r2SCAN+U run on tetragonal MnGaMoO6 in P4_2nm, No. 102 finished: Curie temperature = 125 K, mean-field estimate of the ordering temperature = 253 K, ΘCW = 156 K, energy span of the magnon dispersion = 188 meV, Dsw = 87 meV Å², exchange stiffness A = 1.5 pJ/m
DFT (r2SCAN) run on trigonal LaMgIrO6 in P312, No. 149 finished: Curie temperature = 134 K, mean-field estimate of the ordering temperature = 199 K, ΘCW = 199 K, energy span of the magnon dispersion = 99 meV
DFT (r2SCAN) run on tetragonal Y4ScMg in P4/mmm, No. 123 finished: Curie temperature = 413 K, energy span of the magnon dispersion = 458 meV
DFT (r2SCAN) run on rutile CrO2 in P42/mnm finished: Curie temperature = 795 K, mean-field estimate of the ordering temperature = 1050 K, ΘCW = 1050 K, energy span of the magnon dispersion = 424 meV; vs observed: Curie temperature = 386.5 K (rutile, magnetic critical-point behavior)
DFT (r2SCAN) run on monoclinic Na2FeOsO6 in C2/m, No. 12 finished: Curie temperature = 147 K, mean-field estimate of the ordering temperature = 238 K, ΘCW = 238 K, energy span of the magnon dispersion = 65 meV
DFT (r2SCAN) run on rhombohedral BaScF6 in R-3m, No. 166 finished: Curie temperature = 91 K, mean-field estimate of the ordering temperature = 175 K, ΘCW = 175 K, energy span of the magnon dispersion = 1040 meV
DFT (r2SCAN) run on Ba3LaSn2O9 in P-3m1 finished: Curie temperature = 73 K, mean-field estimate of the ordering temperature = 92 K, ΘCW = 92 K, energy span of the magnon dispersion = 552 meV
DFT (r2SCAN) run on Ti7Ga2 in P-3m1 finished: Curie temperature = 171 K, mean-field estimate of the ordering temperature = 246 K, ΘCW = -132 K, energy span of the magnon dispersion = 216 meV
r2SCAN+U run on CdVO3 in Pnma finished: Curie temperature = 33 K, mean-field estimate of the ordering temperature = 65 K, ΘCW = 65 K, energy span of the magnon dispersion = 59 meV, Dsw = 50 meV Å², exchange stiffness A = 0.30 pJ/m; vs observed: Curie temperature = 24 K, Curie-Weiss temperature = 46 K (from the magnetic susceptibility, on a polycrystal)
DFT (r2SCAN) run on trigonal CsPtTeO6 in P312, No. 149 finished: Curie temperature = 14 K, mean-field estimate of the ordering temperature = 25 K, ΘCW = 25 K
DFT (r2SCAN) run on Sc3Zr2Al in Cmmm finished: Curie temperature = 135 K, mean-field estimate of the ordering temperature = 173 K, ΘCW = 173 K, energy span of the magnon dispersion = 205 meV
r2SCAN+rVV10 run on LiTlNbCl6 in P-31c finished: Curie temperature = 9.9 K, mean-field estimate of the ordering temperature = 14 K, ΘCW = 14 K, energy span of the magnon dispersion = 11 meV, Dsw = 43 meV Å², exchange stiffness A = 0.07 pJ/m
DFT (r2SCAN) run on orthorhombic Ni2RhSe4 in Imma, No. 74 finished: Curie temperature = 109 K, mean-field estimate of the ordering temperature = 151 K, ΘCW = -139 K, energy span of the magnon dispersion = 325 meV
DFT (r2SCAN) run on rhombohedral TlPbCo2Cl8 in R-3, No. 148 finished: Curie temperature = 58 K, mean-field estimate of the ordering temperature = 73 K, ΘCW = 73 K, energy span of the magnon dispersion = 15 meV
DFT (r2SCAN) run on tetragonal Sr2RuNbO6 in I4/m, No. 87 finished: Curie temperature = 328 K, mean-field estimate of the ordering temperature = 423 K, ΘCW = 423 K, energy span of the magnon dispersion = 335 meV
DFT (r2SCAN) run on cubic TiVRhGa in F-43m, No. 216 finished: Curie temperature = 618 K, mean-field estimate of the ordering temperature = 800 K, ΘCW = 759 K, Dsw = 452 meV Å², exchange stiffness A = 9.4 pJ/m
r2SCAN+U run on monoclinic Li4MnTaO6 in C2, No. 5 finished: Curie temperature = 6.2 K, mean-field estimate of the ordering temperature = 8.2 K, ΘCW = 8.2 K, energy span of the magnon dispersion = 1.7 meV, Dsw = 4.7 meV Å², exchange stiffness A = 0.07 pJ/m
DFT (r2SCAN) run on orthorhombic Ba2Ti2O5 in Imma, No. 74 finished: Curie temperature = 384 K, mean-field estimate of the ordering temperature = 591 K, ΘCW = 587 K, energy span of the magnon dispersion = 757 meV
DFT (r2SCAN) run on tetragonal Rh4PdPt5 in P4/mmm, No. 123 finished: Curie temperature = 270 K, mean-field estimate of the ordering temperature = 364 K, ΘCW = 262 K
r2SCAN+U run on Sr3Cr2O8 in C2 finished: Curie temperature = 21 K, mean-field estimate of the ordering temperature = 38 K, ΘCW = 38 K, energy span of the magnon dispersion = 35 meV, Dsw = 47 meV Å², exchange stiffness A = 0.21 pJ/m
r2SCAN+U+rVV10 run on trigonal K6Mn3Br14 in P3, No. 143 finished: Curie temperature = 21 K, mean-field estimate of the ordering temperature = 31 K, ΘCW = 18 K, energy span of the magnon dispersion = 9.5 meV, Dsw = 21 meV Å², exchange stiffness A = 0.14 pJ/m
DFT (r2SCAN) run on trigonal AcRhSbO6 in P-31c, No. 163 finished: Curie temperature = 107 K, mean-field estimate of the ordering temperature = 134 K, ΘCW = 134 K, energy span of the magnon dispersion = 97 meV
r2SCAN+rVV10 run on triclinic Ag(AsF6)2 in P-1, No. 2 finished: Curie temperature = 1.2 K, mean-field estimate of the ordering temperature = 2.7 K, ΘCW = 2.7 K, energy span of the magnon dispersion = 2.7 meV
DFT (r2SCAN) run on CaGaF6 in Fm-3m finished: Curie temperature = 83 K, mean-field estimate of the ordering temperature = 143 K, ΘCW = 143 K, energy span of the magnon dispersion = 624 meV
DFT (r2SCAN) run on CrRhO4 in Cmmm finished: Curie temperature = 378 K, mean-field estimate of the ordering temperature = 534 K, ΘCW = 534 K
r2SCAN+U+rVV10 run on Cs2CrI2Cl2 in Cmce finished: Curie temperature = 78 K, mean-field estimate of the ordering temperature = 184 K, ΘCW = 184 K, energy span of the magnon dispersion = 47 meV
r2SCAN+U run on orthorhombic YScCr2O8 in F222, No. 22 finished: Curie temperature = 52 K, mean-field estimate of the ordering temperature = 73 K, ΘCW = 73 K, energy span of the magnon dispersion = 70 meV, Dsw = 105 meV Å², exchange stiffness A = 0.57 pJ/m